Pt4BeZn2 (space group P4/mmm)
functional: DFT-PBEsol
phonon-limited resistivity at 300 K along the best direction: 4.64 μΩ cm
ratio of the highest to the lowest resistivity by direction: 1.20
phonon-limited resistivity at 77 K by Ziman's formula: 0.92 μΩ cm
rise of the phonon-limited resistivity with temperature at 300 K: 0.36 % per K
Drude lifetime of the electrons at 300 K: 24.1 fs
plasma energy in PBEsol: 6.43 eV

rhombohedral B8Y (space group R-3m, rhombohedral)
functional: DFT-r2SCAN
energy of formation: -0.1 eV/atom

monoclinic Be2P2S6 (space group C2/m, monoclinic)
functional: r2SCAN+rVV10
hole mass in the heaviest direction: 7.54 mₑ
holes' distance to the next band at their edge: 0.78 eV
electrons' least distance to the next band, among the states near their edge: 0.39 eV
holes' least distance to the next band, among the states near their edge: 0.46 eV
mean hole mass within the layers: 0.42 mₑ

hexagonal Cu2La (space group P6/mmm, hexagonal), under an applied pressure of 7.5 GPa
functional: optB88-vdW
remark: without LO-TO splitting
top optical phonon: 213 cm-1

rhombohedral LiSb2Sn2Te (space group R-3m, rhombohedral)
functional: DFT-r2SCAN
energy of formation: -0.3 eV/atom

cubic Cs8Te (space group Fm-3m, cubic), spin polarization neglected
functional: DFT-PBE
volume: 105 Å³/atom

CSiTi2 MAX phase
functional: DFT-r2SCAN
density: 4.38 g/cm³
energy above competing phases: 34 meV/atom
cohesive energy: 6.27 eV/atom
states at Fermi level: 0.40 per eV per atom

monoclinic Cd6SeTe5 (space group Cm, monoclinic)
functional: MACE-MPA-0+D3(BJ) (machine-learned potential)
volume: 34 Å³/atom

tetragonal Ag2AuIn (space group P4/mmm, tetragonal)
functional: r2SCAN+rVV10+SOC
volume: 18 Å³/atom

trigonal GeMgN2 (space group P3m1, trigonal)
functional: PET-OMat-S+D3(BJ) (machine-learned potential)
shear modulus (Hill average): 73.14 GPa
Young's modulus (Hill average): 185.4 GPa
elastic constant C11: 240.4 GPa
elastic constant C12: 93.13 GPa
elastic constant C13: 58.61 GPa
elastic constant C33: 295.1 GPa

MgZn2-type Tc2Th
functional: DFT-r2SCAN
net moment: 0.0 μB/atom

monoclinic KO5TeV (space group P2_1/c, monoclinic), spin polarization neglected
functional: DFT-r2SCAN
computed band gap: 3.5 eV

Rb2CdSnTe4 (space group I-42m)
functional: r2SCAN+rVV10
energy of formation: -0.8 eV/atom

monoclinic BInO2 (space group P2_1, monoclinic)
functional: r2SCAN, of the electrons alone
birefringence: 0.306
refractive index: 2.166

monoclinic Cl3ITl2Zn (space group P2_1, monoclinic)
functional: PET-OMAD-S (machine-learned potential)
energy of formation: -1.0 eV/atom

orthorhombic FeO2Pb (space group Imma, orthorhombic)
functional: r2SCAN+U
net moment: 0.0 μB/atom

monoclinic ordered Zn0.25Cd0.75Se (space group Cm, monoclinic)
functional: PET-OMAD-S (machine-learned potential)
bulk modulus: 53 GPa

trigonal Hf3Se8Sn (space group P-3m1, trigonal), 2D form, 2 ML
functional: PBE+D3(BJ)
cleavage energy: 0.4 J/m2

KLi6AsSe2 (space group R-3m)
functional: a learned potential, on a structure that the potential relaxed and DFT didn't
volume by a learned potential, on a structure that it relaxed and DFT didn't: 17.74 Å³ per atom
formation energy by a learned potential, on a structure that it relaxed and DFT didn't: -1.160 eV per atom
energy above rivals by a learned potential, on a structure that it relaxed and DFT didn't: 37 meV per atom

tetragonal CN2NbTi2 (space group I4/mmm, tetragonal)
functional: DFT-PBEsol
resistivity times mean free path, ρλ (along c): 18.55 10⁻¹⁶ Ω m²
Poisson's ratio (Hill average): 0.222
longitudinal speed of sound in a polycrystal: 9.544 km/s
transverse speed of sound in a polycrystal: 5.703 km/s
elastic Debye temperature: 874.2 K

wurtzite SZn, ε_[0001] = +1%, uniaxial
functional: DFT-PBEsol
elastic constant C33: 150.2 GPa
elastic constant C44: 28.28 GPa
energy relative to the unstrained cell: 0.534 meV/atom
uniaxial stress, positive in tension: 1.246 GPa
Poisson's ratio (Hill average): 0.308
longitudinal speed of sound in a polycrystal: 5.414 km/s
measured: unstrained SZn (P63mc): C33 = 138 GPa (single crystal, ultrasonic), C44 = 28.6 GPa, Poisson's ratio = 0.31 (single crystal); unstrained SZn (phase not stated): longitudinal speed of sound = 5.47 km/s

orthorhombic CsMnSe3Ti (space group Cmcm, orthorhombic)
functional: r2SCAN+rVV10
computed band gap: 0.0 eV

monoclinic BaNNa3Sr (space group P2_1/m, monoclinic)
functional: DFT-r2SCAN
net moment: 0.0 μB/atom

orthorhombic BaHgSeTe (space group Cmc2_1, orthorhombic)
functional: r2SCAN with independent particles and vdW-DF-cx's gap, at long wavelengths
long-wave birefringence by independent particles: 0.297
long-wave refractive index by independent particles: 3.15

RbRuP (space group P4/nmm)
functional: rev-vdW-DF2
density: 4.14 g/cm³
energy above competing phases: -30 meV/atom
states at Fermi level: 0.47 per eV per atom

Mg3Fe3Ti2O12 (space group P1)
functional: DFT-r2SCAN
density: 4.34 g/cm³
cohesive energy: 5.60 eV/atom

rhombohedral F3In (space group R-3c, rhombohedral)
functional: DFT-PBEsol
density: 4.679 g/cm³
mean distance to the nearest neighbour: 2.073 Å
lattice constant a: 5.410 Å
lattice constant c: 14.44 Å
mean distance from the In site to its 6 nearest neighbours: 2.073 Å
measured: density = 4.39 g/cm³ (hexagonal, 298 K), a = 5.419, c = 14.43 Å (VF3 type)

SnS2 (space group I-42d)
functional: MS2
volume: 29 Å³/atom

tetragonal P3SZr2 (space group P4mm, tetragonal)
functional: PBEsol with the coupling to phonons
Sommerfeld coefficient γ: 4.74 mJ/(mol K²)

MgHgZnTe3 (space group Cm), on the lattice of CdHgZnTe3
functional: DFT-r2SCAN
hole mass (harmonic mean over directions): 0.235 m_e

monoclinic Cl5GaRu (space group C2/c, monoclinic)
functional: DFT-r2SCAN
net moment: 0.0 μB/atom

monoclinic As2Cd2Sr (space group C2/m, monoclinic)
functional: HSE06@PBE
computed band gap: 0.9 eV